crystal & space group & case & method & remark & result & lab value \\
\hline
Ge2SiS6 & Ibam & - & r²SCAN & - & effective mass of holes in the c direction 0.92 m_e; effective mass of holes in the a direction 2.1 m_e; hole effective mass along the b axis 4.0 m_e & - \\
NaLaTc2O8 & I-4 & - & r²SCAN & - & O 2p orbital occupancy per atom 4.7; occupied O 2p band centre relative to the VBM -4.72 eV & - \\
InSb2S4Cl & C2/m & (10-1) surface plane, top layer SCl, then Sb & r2SCAN+rVV10 & - & cleavage energy per unit area 28.7 meV/Å²; tensile surface stress τ averaged over in-plane directions -0.1 N/m & - \\
IrO2 & P42/mnm & at 600 K & r²SCAN & metallic, and in good metals electrons carry most of the heat; by r2SCAN, their part is 85 W/(m K) at 300 K; the lattice part leaves out scattering by electrons, so may be too high & lattice thermal conductivity κL in the a direction 50 W/mK; lattice thermal conductivity κl in the b direction 50 W/mK; c-axis phonon thermal conductivity kph 110 W/mK & - \\
LiCo5S8 & F-43m & calculated at 300 K & r²SCAN & - & cubic anharmonicity of the forces at classical thermal amplitudes as a percentage of the harmonic term 16; four-phonon percentage of the total scattering rate of heat-carrying phonons 4; Wigner coherence term as a percentage of total κL 1 & - \\
Ba3Pt7Sn2 & R-3m & - & r²SCAN & - & bare conduction-electron plasma energy Ep 3.48 eV; minimum unscreened plasma energy over polarizations 2.44 eV; energy of the lowest-lying plasmon 11.32 eV; Q_LSP (−ε′/ε″) at 633 nm 0.29; opaque-surface solar absorptance α_sol 41 %; daylight transmittance of a 10 nm film 30 % & - \\
Zn3WN4 & Pmn21 & Mn incorporated on the Zn sublattice (Mn_{Zn}), Wyck. 4b, frac. coords. 0.25 0.33 0.5 & r2SCAN with HSE06 band edges & - & number of unpaired electrons per defect of charge +3 2; number of unpaired electrons per defect of charge +2 3; number of unpaired electrons per defect of charge +1 4; number of unpaired electrons per defect of charge 0 5; number of unpaired electrons per defect of charge -1 4 & - \\
NaCa2BiCl8 & P2/m & - & r2SCAN+rVV10 & - & Bi 6s orbital occupancy per atom 2.0; occupied Bi 6s band centre relative to the VBM -8.77 eV; Bi 6p orbital occupancy per atom 1.8; Cl 3p orbital occupancy per atom 5.7; occupied Cl 3p band centre relative to the VBM -1.45 eV & - \\
CuHg2InS4 & Pmn21 & Li incorporated on the Hg sublattice (Li_{Hg}), defect formation energy minimized over growth conditions & r2SCAN with HSE06 band edges & - & defect formation energy E^f for a mid-gap Fermi level 0.44 eV & - \\
Hg3Zn3S4Se2 & P3m1 & +0.75% uniaxial deformation along [11-20] & HSE06 & - & calculated Eg^dir 0.711 eV; energy difference ΔE with respect to the unstrained lattice 0.218 meV/atom; uniaxial stress (+ tensile, − compressive) 0.447 GPa & - \\
ordered Cs1.5Rb0.5Po & P-4m2 & - & r2SCAN+rVV10 shifted to the HSE06 gap & - & ordinary-ray index of refraction at a wavelength of 589 nm 2.15; n (E ∥ c, λ = 589 nm) 2.16 & - \\
Cu5Al & Cmmm & - & r²SCAN & - & PDOS(EF) of copper 3d orbitals per eV per atom of Cu 0.096; PDOS(EF) of aluminum 3p orbitals per eV per atom of Al 0.43 & - \\
wurtzite AlAs & P63mc & at 3 GPa & HSE03 & - & V/N 22.1 A^3/atom & AlAs (F-43m) at ambient pressure: volume = 22.67 Å³/atom (diffraction) \\
alpha-lithium praseodymium tungstate & - & - & r²SCAN & - & shear modulus 41 GPa; Young's modulus 105 GPa & - \\
ordered Hf0.25Ti0.75C & Pm-3m & - & r²SCAN & - & average linear coefficient of thermal expansion (CTE) at 100 K 2.1 ppm/K; average linear coefficient of thermal expansion (CTE) at 200 K 4.9 ppm/K; average linear coefficient of thermal expansion (CTE) at 300 K 6.4 ppm/K; average linear coefficient of thermal expansion (CTE) at 400 K 7.2 ppm/K; average linear coefficient of thermal expansion (CTE) at 500 K 7.7 ppm/K; average linear coefficient of thermal expansion (CTE) at 700 K 8.1 ppm/K & - \\
Cs4IrO5 & I4 & - & r²SCAN & - & energy above the convex hull 35 meV/atom; cohesion energy 3.69 eV/atom; crystal density 5.76 g/cc; formation enthalpy with spin-orbit coupling -1.296 eV/atom & - \\